First-principles data

[r2SCAN+U] CaFeO2 (P-421m), at 600 K: median free path of the heat carriers = 11 nm, median vg of heat-carrying phonons = 3.4 km/s, τ_median of heat-conducting phonons = 2.8 ps
[DFT (r2SCAN)] trigonal V6C5: formation energy from the elements = -0.66 eV/atom
[DFT (r2SCAN)] Sr2BiIn3O8 (R3m), at T = 300 K: frequency ω at which the normalized cumulative κL reaches 50% = 39 cm⁻¹, frequency ω at which the normalized cumulative κL reaches 90% = 129 cm⁻¹
[r2SCAN+U] Fe7(AsO4)6 (P-1): magnetization M = 0.00 μB per atom
[MACE-MPA-0+D3(BJ) (machine-learned potential)] BiSb5Se6Te3 (Cm): Voigt–Reuss–Hill shear modulus = 17.01 GPa, Hill-averaged Young's modulus = 44.39 GPa, Poisson's ratio (Voigt–Reuss–Hill average) = 0.305
[DFT (r2SCAN)] Ni5MgAs (P4/mmm): mean density of states in a window of roughly ±0.2 eV centred on EF = 0.859 states/eV per atom
[r2SCAN+rVV10] Ag(110) (Fm-3m)/CdSiAs2(101) (I-42d) interface: shortest interfacial contact distance = 2.56 Å, interfacial dipole shift = -0.438 eV
[DFT (r2SCAN)] Mg5AgAu3 (P63/mcm): absorption cross section per particle volume (C_abs/V) for a small sphere immersed in water, 400 to 700 nm = 15 μm²/μm³, absorption cross section per particle volume (C_abs/V) for a small sphere immersed in water, 700 to 1350 nm = 1.7 μm²/μm³
[DFT (PBEsol)] YLuAl2 (P4/mmm): mean atomic volume = 21.8 Å³/atom
[DFT (r2SCAN)] Nb2FeNiSn2 (I-42d) (remark: signs depend on the cell's orientation): ionic contribution to the clamped EO tensor element r63 = 1.32 pm/V, ionic contribution to the clamped EO tensor element r41 = 0.89 pm/V
[r2SCAN+rVV10] TlCdClF2 (P4mm): density of states effective mass for electrons = 0.57 m_0, effective density of states at the conduction band edge at 300 K = 1.1e+19 cm⁻³, energy difference between the first and second conduction bands = 2.83 eV, valence-band hole effective mass = 0.91 m_0, valence-band density-of-states effective mass = 3.5 m_0, NV (300 K) = 1.6e+20 cm⁻³
[DFT (PBEsol)] VMo (Pm-3m): compression modulus = 244 GPa
[r2SCAN+rVV10] KSrNpBr6 (P-31c): energy above the convex hull = 65 meV atom⁻¹, atomization energy per atom = 3.92 eV/atom, density = 4.09 g/cc, formation energy with SOC = -2.037 eV/atom
[DFT (r2SCAN)] SrZnSnSe4 (Fdd2): density = 4.91 g/cc, atomization energy per atom = 3.49 eV/atom [expt.: SrZnSnSe4 (orthorhombic): density 5.009 g/cm³ (X-ray density)]
[DFT (r2SCAN)] Cu2AuAl (I-4m2): electronic density of states N(EF) with SO coupling = 0.31 per eV per atom
[hybrid DFT (HSE06)] kyanite (Al2SiO5), Ti-for-Al substitution, Wyckoff position 2i (0.45, 0.7, 0.7): emission FWHM at 300 K for electron capture in charge state +1 = 0.85 eV
[DFT (r2SCAN)] ScNbIr2Sb2 (Pmn21) (remark: signs depend on the cell's orientation): r33 Pockels coefficient = 0.58 pm/V, r13 Pockels coefficient = 0.51 pm/V, r51 Pockels coefficient = 0.34 pm/V, r42 Pockels coefficient = -0.17 pm/V, r23 Pockels coefficient = -0.15 pm/V
[r2SCAN+U+rVV10] MgNi3F8 (R-3m), at T = 600 K: wavenumber below which modes carry 50% of the heat in a polycrystal with 100 nm grains = 99 cm⁻¹, wavenumber below which modes carry 90% of the heat in a polycrystal with 100 nm grains = 231 cm⁻¹
[DFT (r2SCAN)] KReO4 (I41/a): mean atomic volume = 16.9 Å³/atom [expt.: volume 16.92 Å³/atom (diffraction)]
[r2SCAN+U] Sr2MnTiO6 (P4/mmm), at 600 K: cubic force at classical thermal amplitudes (% of harmonic) = 19, four-phonon percentage of the total scattering rate of heat-carrying phonons = 20, percentage of κ_lat carried by phonon coherences = 24
[r2SCAN+rVV10 with HSE06 band edges] MgHgCd2Se4 (I-42m), Li-for-Cd substitution, at the chemical potential limit most favorable to the defect: charge-state +1 formation energy (EF at the VB maximum) = 1.03 eV, charge-state 0 formation energy (EF at the VB maximum) = 1.05 eV, charge-state -1 formation energy (EF at the VB maximum) = 1.24 eV
[DFT (r2SCAN)] SrAlIO6 (P312): mean atomic volume = 13.2 Å³/atom
[DFT (r2SCAN)] Am2O2At (C2/m): current spin polarization = 100 %
[HSE12s] BeZn2SeTe2 (P3m1): calculated minimum direct band gap = 1.979 eV
[r2SCAN+U] Ba2Mn(OH)6 (P21/c): formation energy from the elements = -1.84 eV/atom
[DD-RSH-CAM] Mg2Al2S5 (P-3m1), Mg on the Al site (remark: further charges may be stable): (+1/0) level relative to the valence band maximum = 0.40 eV, (+1/0) level's depth below the conduction band minimum = 3.27 eV, (0/-1) level relative to the valence band maximum = 0.76 eV, (0/-1) level's depth below the conduction band minimum = 2.90 eV
[DFT (r2SCAN)] FePt2Al4 (R-3m) (remark: metallic, and in good metals electrons carry most of the heat): B/G = 2.18, longitudinal elastic wave velocity (vl) = 5.34 km/s, S-wave velocity VS = 2.85 km/s, mean acoustic wave velocity = 3.18 km/s, characteristic Debye temperature Θ = 385 K, minimum lattice thermal conductivity = 1.0 W/(m K)
[r2SCAN+rVV10] RbGeNbS5 (P-1): mean atomic volume = 25.0 Å³/atom
[r2SCAN+rVV10] C14H12O10Pb2S2 (P21/c): nearest-neighbour bond length d(H–C) = 1.08 Å, nearest-neighbour bond length d(C–O) = 1.26 Å, distance between nearest carbon atoms = 1.37 Å, nearest-neighbour bond length d(O–S) = 1.46 Å, nearest-neighbour bond length d(Pb–O) = 2.56 Å
[DFT (r2SCAN)] La4FeSi (P-1): mean atoms-in-molecules (AIM) charge on La = 0.79 e, mean atoms-in-molecules (AIM) charge on Fe = -1.26 e, mean atoms-in-molecules (AIM) charge on Si = -1.90 e
[DFT (r2SCAN)] LaMg8Zn4 (I4/mmm): width of the energy range where the principal components of Re ε differ in sign = 0.00 eV, average interband ε₂ between 800 and 2500 nm = 60
[r2SCAN+rVV10] Cs2CeCl6 (0001) surface (P-3m1), outermost layer Cs, subsurface 3 Cl, from the bulk band edges: surface electron affinity χ = 5.36 eV